formula, symmetry, case, theory, γ [mJ/(mol K²)], expt.
hexagonal Ni3In, P63/mmc, +3% (11-20) biaxial strain, PBEsol+DMFT, 25.840, "Ni3In (P63/mmc): Sommerfeld coefficient = 51.6 mJ/(mol K²) (with the phonons' share taken from Ni₃Sn, at a low temperature, from the heat capacity, on a sintered polycrystal)"
hcp Ni, P63/mmc, sheared by +0.75% between the [0001] and [1-100] axes, PBEsol+DMFT, 28.30, "unstrained Ni (fcc, Fm-3m): Sommerfeld coefficient = 7.1 mJ/(mol K²)"
hexagonal TiCo7, P-6m2, +1.5% (0001) biaxial strain, PBEsol+DMFT, 58.848, -
rhombohedral ZnMoCl6, R-3, -, PBEsol+DMFT, 99.84, -